Simulation summary

We ran HSE06 hybrid DFT on Tl$_{2}$NbSCl$_{5}$ (I4mm) and found that its formation energy per atom is -1.20 eV atom⁻¹.
When Zr6C3O2 (C2/m) is calculated with SCAN+rVV10 (remark: doubtful: it includes the strain energy of another functional's geometry), the formation energy per atom is -1.76 eV atom⁻¹.
When CsLu7S11 (Cmce) is calculated with revPBE, the formation energy per atom is -1.95 eV atom⁻¹.
When In$_{2}$Ga$_{3}$AlSb$_{6}$ (Pmm2) is calculated with r2SCAN meta-GGA, the formation energy per atom is -0.23 eV atom⁻¹.
When ordered CdTe$_{0.75}$S$_{0.25}$ (R3m) is calculated with r2SCAN meta-GGA, the formation energy per atom is -0.59 eV atom⁻¹.
We ran r2SCAN meta-GGA on Ga$_{2}$BiSbO$_{8}$ (Cmmm) and found that its formation energy per atom is -1.57 eV atom⁻¹.
We ran r2SCAN meta-GGA on BaGeTeO6 (P312) and found that its formation energy per atom is -1.96 eV atom⁻¹.
We ran r2SCAN meta-GGA on Sr$_{2}$PdGa$_{5}$ (Cmcm) and found that its formation energy per atom is -0.55 eV atom⁻¹.
We ran r2SCAN meta-GGA on Ca$_{2}$Ir$_{2}$Cu (Immm) and found that its formation energy per atom is -0.41 eV atom⁻¹.
When Sn$_{3}$SSe$_{5}$ (R3) is calculated with rVV10, the formation energy per atom is -0.33 eV atom⁻¹.
We ran r²SCAN+U+rVV10 on Ca$_{2}$MnCl$_{6}$ (Pnnm) and found that its formation energy per atom is -2.35 eV atom⁻¹.
We ran DFT-LDA on Ti2Ge (I4/mmm) (remark: doubtful: it includes the strain energy of another functional's geometry) and found that its formation energy per atom is -0.67 eV atom⁻¹.
When Y$_{4}$ZnC$_{2}$Bi (P$\bar{6}$m2) is calculated with r2SCAN meta-GGA, the formation energy per atom is -0.53 eV atom⁻¹.
We ran r2SCAN meta-GGA on LiAcCd$_{2}$O$_{4}$ (Cmcm) and found that its formation energy per atom is -2.09 eV atom⁻¹.
We ran r2SCAN meta-GGA on YPd2Ga2 (P4/nmm) and found that its formation energy per atom is -0.84 eV atom⁻¹.
When KGaCr$_{2}$O$_{8}$ (C2/m) is calculated with r2SCAN meta-GGA, the formation energy per atom is -1.97 eV atom⁻¹.
When a chemically disordered alloy of W$_{0.85}$V$_{0.15}$S$_{2}$ (R3m) is calculated with r²SCAN+rVV10, the formation energy per atom is -0.93 eV atom⁻¹.
We ran r²SCAN+rVV10 on Cs$_{2}$AgAlSb$_{2}$ (Ibam) and found that its formation energy per atom is -0.46 eV atom⁻¹.
When PtAu3Pd3Al (C2/c) is calculated with HSE06 hybrid DFT (remark: doubtful: it includes the strain energy of another functional's geometry), the formation energy per atom is -0.37 eV atom⁻¹.
When LuTaSe$_{4}$ (P2/c) is calculated with rSCAN (remark: doubtful: it includes the strain energy of another functional's geometry), the formation energy per atom is -1.23 eV atom⁻¹.
We ran r²SCAN+rVV10 on C$_{24}$H$_{24}$F$_{6}$PS$_{16}$ (P$\bar{1}$) and found that its formation energy per atom is -0.24 eV atom⁻¹.
We ran HSE06 hybrid DFT on HfNb2N (P4/nmm) and found that its formation energy per atom is -0.85 eV atom⁻¹.
When CuRuAl$_{2}$ (P4/mmm) ((4,4) superlattice) is calculated with DFT-LDA (remark: doubtful: it includes the strain energy of another functional's geometry), the formation energy per atom is -0.44 eV atom⁻¹.
When rubidium hexaiodotellurate (Fm$\bar{3}$m) is calculated with AM05, the formation energy per atom is -0.75 eV atom⁻¹.
We ran WC on AgH2OCl (Pmma) and found that its formation energy per atom is -0.74 eV atom⁻¹.
We ran r2SCAN meta-GGA on Ti$_{6}$Nb$_{3}$Zn (P2$_{1}$/m) and found that its formation energy per atom is 0.01 eV atom⁻¹.
When CsCl-type RuGa is calculated with PET-MAD (a learned potential that was trained on r²SCAN), at its own relaxed structure and not DFT's, the formation energy per atom is -0.32 eV atom⁻¹. Experimentally, RuGa (Pm-3m) has a formation enthalpy of -70.8 kJ/mol (by direct synthesis calorimetry).
When Mg5TiRh6 (Cmmm) is calculated with r2SCAN meta-GGA, the formation energy per atom is -0.62 eV atom⁻¹.
When calcite-type gallium borate (R$\bar{3}$c) is calculated with r2SCAN meta-GGA, the formation energy per atom is -2.34 eV atom⁻¹.
When Ag$_{3}$VS$_{2}$Se$_{2}$ (Cmm2) is calculated with DFT-LDA (remark: doubtful: it includes the strain energy of another functional's geometry), the formation energy per atom is -0.31 eV atom⁻¹.
We ran PET-OMAD-S (machine-learned potential) on PbGe2Si5 (I-42m) and found that its formation energy per atom is 0.14 eV atom⁻¹.
We ran r2SCAN meta-GGA on Ba$_{2}$MgPt$_{3}$Ge$_{4}$ (P$\bar{4}$m2) and found that its formation energy per atom is -0.74 eV atom⁻¹.